orthorhombic Ho3Pt in Pnma, orthorhombic was studied in r2SCAN, where its density of states at the Fermi energy equals 0.90 per eV per atom, its Sommerfeld parameter γ from the bare DOS at EF equals 8.52 mJ/(mol K²), its density ρ equals 10.69 g/cm3, its net moment of the non-4f electrons equals 0.45 μB per formula unit and its formation enthalpy with spin-orbit coupling equals -0.799 eV/atom. Within r2SCAN, amorphous Ca68Ti20Mg12 (remark: a learned potential made the glass; the alloy has partly unmixed) is found to have a DOS at EF of 1.2 per eV per atom and a noninteracting Sommerfeld coefficient of 3.2 ×10⁻⁴ k_B/K per atom. amorphous Zr55Cu30Al10Ni5 was studied in r2SCAN (remark: a learned potential made the glass), where its DOS at EF equals 0.85 per eV per atom and its noninteracting Sommerfeld coefficient equals 2.4 ×10⁻⁴ k_B/K per atom. Within r2SCAN+U, SrCoO3 in R-3m is found to have a density of states at the Fermi energy of 0.24 per eV per atom, a Sommerfeld parameter γ from the bare DOS at EF of 2.85 mJ/(mol K²) and a density ρ of 5.76 g/cm3. When SrCoO3 (Pm-3m) is measured, the Sommerfeld coefficient is 45.7 mJ/(mol K²) (from the heat capacity, on a polycrystal). When SrCoO3 (perovskite, Pm-3m) is measured, the density is 5.605 g/cm³ (from unit-cell volume). amorphous Ti60Zr40 was studied in r2SCAN (remark: a learned potential made the glass; some cells are partly ordered), where its DOS at EF equals 1.2 per eV per atom and its noninteracting Sommerfeld coefficient equals 3.5 ×10⁻⁴ k_B/K per atom. amorphous Ni67Zr33 was studied in r2SCAN (remark: a learned potential made the glass; some cells are partly ordered), where its DOS at EF equals 0.72 per eV per atom and its noninteracting Sommerfeld coefficient equals 2.0 ×10⁻⁴ k_B/K per atom. Sm2CoGe2 in C2/m was studied in r2SCAN, where its density of states at the Fermi energy equals 0.54 per eV per atom, its Sommerfeld parameter γ from the bare DOS at EF equals 6.40 mJ/(mol K²), its density ρ equals 8.00 g/cm3 and its net moment of the non-4f electrons equals 0.00 μB per formula unit. Within r2SCAN, amorphous W45B32Ta23 (remark: a learned potential made the glass) is found to have a DOS at EF of 0.44 per eV per atom and a noninteracting Sommerfeld coefficient of 1.2 ×10⁻⁴ k_B/K per atom. amorphous Ni20W80 was studied in r2SCAN (remark: a learned potential made the glass; some cells are partly ordered), where its DOS at EF equals 0.74 per eV per atom and its noninteracting Sommerfeld coefficient equals 2.0 ×10⁻⁴ k_B/K per atom. amorphous N50W36Si14 was studied in r2SCAN (remark: a learned potential made the glass), where its DOS at EF equals 0.22 per eV per atom and its noninteracting Sommerfeld coefficient equals 0.61 ×10⁻⁴ k_B/K per atom. Within r2SCAN, amorphous W50B40Ti10 (remark: a learned potential made the glass) is found to have a DOS at EF of 0.40 per eV per atom and a noninteracting Sommerfeld coefficient of 1.14 ×10⁻⁴ k_B/K per atom. Within r2SCAN, amorphous Ti64B30W6 (remark: a learned potential made the glass) is found to have a DOS at EF of 0.78 per eV per atom and a noninteracting Sommerfeld coefficient of 2.2 ×10⁻⁴ k_B/K per atom. amorphous Ca59Zr20Ti16P5 was studied in r2SCAN (remark: a learned potential made the glass; the alloy has partly unmixed), where its DOS at EF equals 1.1 per eV per atom and its noninteracting Sommerfeld coefficient equals 3.1 ×10⁻⁴ k_B/K per atom. Within r2SCAN, tetragonal Mn2ZnGa in I4/mmm, tetragonal is found to have a density of states at the Fermi energy of 0.46 per eV per atom, a Sommerfeld parameter γ from the bare DOS at EF of 4.28 mJ/(mol K²) and a density ρ of 7.24 g/cm3. Within r2SCAN, amorphous Zr59Ta34Ni7 (remark: a learned potential made the glass) is found to have a DOS at EF of 1.1 per eV per atom and a noninteracting Sommerfeld coefficient of 3.0 ×10⁻⁴ k_B/K per atom. SmCuCd in P-62m was studied in r2SCAN, where its density of states at the Fermi energy equals 0.73 per eV per atom, its Sommerfeld parameter γ from the bare DOS at EF equals 5.16 mJ/(mol K²) and its density ρ equals 8.41 g/cm3. Within r2SCAN+U, orthorhombic Ba2Cu2CoAmO7 in Pmmm, orthorhombic is found to have a density of states at the Fermi energy of 0.25 per eV per atom, a Sommerfeld parameter γ from the bare DOS at EF of 7.5 mJ/(mol K²), a density ρ of 7.69 g/cm3, a formation enthalpy with spin-orbit coupling of -2.113 eV/atom and a density of states at the Fermi level with spin-orbit coupling of 0.24 per eV per atom. Within r2SCAN, amorphous Ni59Al22Nb12W7 (remark: a learned potential made the glass; some cells are partly ordered) is found to have a DOS at EF of 0.69 per eV per atom and a noninteracting Sommerfeld coefficient of 1.9 ×10⁻⁴ k_B/K per atom. amorphous Ni65Ta30B5 was studied in r2SCAN (remark: a learned potential made the glass; some cells are partly ordered), where its DOS at EF equals 0.74 per eV per atom and its noninteracting Sommerfeld coefficient equals 2.0 ×10⁻⁴ k_B/K per atom. SmGa in Cmcm was studied in r2SCAN, where its density of states at the Fermi energy equals 0.68 per eV per atom, its Sommerfeld parameter γ from the bare DOS at EF equals 3.20 mJ/(mol K²), its density ρ equals 7.22 g/cm3 and its net moment of the non-4f electrons equals 0.29 μB per formula unit. monoclinic Ce4CI2BrCl2 in C2/m, monoclinic was studied in r2SCAN+U, where its density of states at the Fermi energy equals 0.40 per eV per atom, its Sommerfeld parameter γ from the bare DOS at EF equals 9.5 mJ/(mol K²), its density ρ equals 5.15 g/cm3 and its density of states at the Fermi level with spin-orbit coupling equals 0.45 per eV per atom. tetragonal Tm3Sb in P4_2/n, tetragonal was studied in r2SCAN+rVV10, where its density of states at the Fermi energy equals 0.78 per eV per atom, its Sommerfeld parameter γ from the bare DOS at EF equals 7.32 mJ/(mol K²), its density ρ equals 9.41 g/cm3, its net moment of the non-4f electrons equals 0.69 μB per formula unit and its formation enthalpy with spin-orbit coupling equals -0.688 eV/atom. amorphous W70B17Si13 was studied in r2SCAN (remark: a learned potential made the glass), where its DOS at EF equals 0.49 per eV per atom and its noninteracting Sommerfeld coefficient equals 1.4 ×10⁻⁴ k_B/K per atom. Within r2SCAN, amorphous Mo58Ti16Al14Nb12 (remark: a learned potential made the glass; some cells are partly ordered) is found to have a DOS at EF of 0.79 per eV per atom and a noninteracting Sommerfeld coefficient of 2.3 ×10⁻⁴ k_B/K per atom.